r²SCAN run on HfTi2AuN (P4/mmm, tetragonal) finished: reflectance at 450 nm = 54 %, reflectance at 550 nm = 48 %, reflectance at 633 nm = 54 %, reflectance at 650 nm = 54 %
GAM run on Sr3Zn2P4 (C2/m, monoclinic) finished: heat of formation = -0.5 eV per atom
r²SCAN run on ThCr2Si2-type BaCu2S2 finished: barium 5p occupation number per atom = 6.0, band center ε_5p − E_VBM of occupied Ba states = -13.62 eV, copper 3d occupation number per atom = 9.8, band center ε_3d − E_VBM of occupied Cu states = -2.08 eV, sulfur 3p occupation number per atom = 5.2, band center ε_3p − E_VBM of occupied S states = -3.87 eV
r²SCAN run on CuTiS3 (Pnma, orthorhombic) finished: width of the hyperbolic region = 0.00 eV, mean imaginary part of the interband dielectric function from 800 to 2500 nm = 7.6
r²SCAN run on Sc3RuGaAl2Ge2 (Amm2, orthorhombic) finished: EFG Vzz (Ge) = -5.27 ×10²¹ V/m², (Vxx − Vyy)/Vzz at the Ge site = 0.65, magnitude of the Ge quadrupole coupling constant = 25.0 MHz, max. NQR freq. (Ge) = 4.01 MHz
r²SCAN+rVV10 run on ScNi2 (100) [Fd-3m] on ZrRu (110) [Pm-3m] finished: work of separation W_sep = 3.80 J m⁻², shortest nearest-neighbour distance across the interface = 2.47 Å, CPD = 0.08 eV
HSE06 run on wolframite-type InTaO4, +1% biaxial strain parallel to (001) finished: volume = 12 Å^3/atom [experiment: unstrained InTaO4 (P2/c): volume 11.98 Å³/atom (diffraction)]
HSE06 run on U2SOTe2 (P21/m, monoclinic), 2/2 SL finished: magnetization M = 0.7 μB/atom
r²SCAN+rVV10 run on C2/m AlNbO4(001) on Fm-3m LiI(111) finished: work of separation W_sep = 0.512 J m⁻², shortest nearest-neighbour distance across the interface = 1.96 Å, interfacial dipole shift = -0.543 eV
LDA run on Ga2Al2PSb2As (C2, monoclinic) finished: lowest optical phonon frequency at Γ (imaginary shown as negative) = 72.53 cm⁻¹
r²SCAN run on VMoGaC (P-6m2, hexagonal) finished: C11 = 343 GPa, C12 = 95.0 GPa, C13 = 145 GPa, C33 = 313 GPa, C44 = 151 GPa
r²SCAN run on D022 VAl3, +1% biaxial strain parallel to (110) finished: length of lattice vector a = 3.756 Å, unit cell dimension c = 8.318 Å, density = 3.732 g cm⁻³, mean nearest-neighbor separation = 2.640 Å, minimum distance from Al to its nearest neighbors = 2.640 Å, maximum distance from Al to its first-shell neighbors = 2.802 Å [experiment: unstrained VAl3 (tetragonal, I4/mmm): a = 3.78, c = 8.322 Å]
r²SCAN+rVV10 with HSE06 band edges run on chalcopyrite InAlAs2, As-on-Al antisite defect finished: number of unpaired electrons (q = +2) = 0.00, number of unpaired electrons (q = +1) = 1, number of unpaired electrons (q = 0) = 0.00
HSE06 run on Y3MnAlS7 (P63, hexagonal), (10-10) slab, outermost layer a half-occupied layer of Mn, subsurface S, from the bulk band edges finished: CBM depth below vacuum = 2.7 eV
r²SCAN run on chalcopyrite ZnSnP2 (I-42d), V substituting for Sn, 1 in 8 finished: substitution energy = 0.3 eV
r²SCAN run on Ta2Nb4C3P3 (C2/c, monoclinic) finished: EFG Vzz (Ta) = 2.05 ×10²¹ V/m², (Vxx − Vyy)/Vzz at the Ta site = 0.36, magnitude of the Ta quadrupole coupling constant = 157 MHz, max. NQR freq. (Ta) = 33.3 MHz